First-principles data

Formula & Symmetry & Case & Method & Remark & Result & lab value \\
\hline
NaGaCr$_{2}$O$_{4}$ & R3m, no. 160 & - & r2SCAN+U & - & formation energy -2.06 eV/atom & - \\
Ba$_{3}$Pt$_{4}$Sn$_{4}$ & Immm, no. 71 & - & r2SCAN & - & electrons per atom (filled shells, Sn 5p) 3.1; band centre from the Fermi level (filled shells, Sn 5p) -2.72 eV & - \\
HfZrZn$_{6}$ & P-6m2, no. 187 & - & r2SCAN & metallic, and in good metals electrons carry most of the heat & bulk over shear modulus 3.72; longitudinal sound speed 4.24 km/s; transverse sound speed 1.89 km/s; mean sound speed 2.13 km/s; Debye temperature 253 K; minimum lattice thermal conductivity 0.71 W/(m K) & - \\
niobium(II) oxide & P4/nmm, no. 129 & - & HSE06 & - & calculated band gap 0.00 eV & NbO (phase not stated): band gap 0 eV (a metal, no gap) \\
ZrCoGe & P-62m & - & r2SCAN & - & formation energy -0.67 eV/atom & - \\
Y$_{3}$PdSi$_{2}$ & Pnma, no. 62 & - & r2SCAN & - & mean Bader basin volume (Y) 17.3 Å³; mean Bader basin volume (Pd) 24.2 Å³; mean Bader basin volume (Si) 30.7 Å³ & - \\
Y$_{3}$Ta$_{3}$OsIr$_{4}$PtSb$_{6}$ & Pmm2, no. 25 & (0 1 0) surface plane & r2SCAN & - & surface energy 1.54 J/m2 & - \\
rhombohedral ScCuO$_{2}$ & - & - & rigid-ion Morse (force field) & - & volume 12.7 Å³/atom & volume 12.75 Å³/atom (diffraction) \\
HfCuSi2 & P4/nmm & - & HISS & doubtful: the k-mesh, or the interpolation on it, may be too coarse & density of states within about 0.2 eV of the Fermi level 0.286 states/eV per atom & - \\
CsHg$_{2}$GaSe$_{4}$ & I222, no. 23 & - & r2SCAN & - & electron effective mass 0.27 m_e & - \\
Nb3Ru & Fm-3m & at 15 GPa & HSE06 & - & lowest optical phonon at the zone centre (negative if imaginary) 224.2 cm⁻¹ & - \\
BN/SnS vdW heterojunction & - & - & r2SCAN+rVV10 & - & binding energy 15.2 meV/Å²; spacing 3.52 Å; interface dipole -0.261 eV & - \\
tripotassium hydrogen diselenate & C2/c, no. 15 & - & r2SCAN & - & bulk modulus 26 GPa & - \\
Rb$_{2}$PdP$_{2}$ & Cmcm, no. 63 & at 300 K & r2SCAN+rVV10 & - & lattice thermal conductivity within one 100 nm grain (a) 0.79 W/(m K); lattice thermal conductivity within one 100 nm grain (b) 0.65 W/(m K); lattice thermal conductivity within one 100 nm grain (c) 1.5 W/(m K) & - \\
Y2PtN2 & I4/mmm & - & r2SCAN & - & rms displacement along one axis at 0 K (Y) 0.034 Å; rms displacement along one axis at 0 K (Pt) 0.032 Å; rms displacement along one axis at 0 K (N) 0.053 Å & - \\
WRh5Pt2 & I4/mmm & - & r2SCAN & - & interband ε2 (0.5 eV) 170; interband ε2 (0.75 eV) 125; interband ε2 (1 eV) 83; interband ε2 (1.25 eV) 70; interband ε2 (1.5 eV) 61; interband ε2 (2 eV) 38 & - \\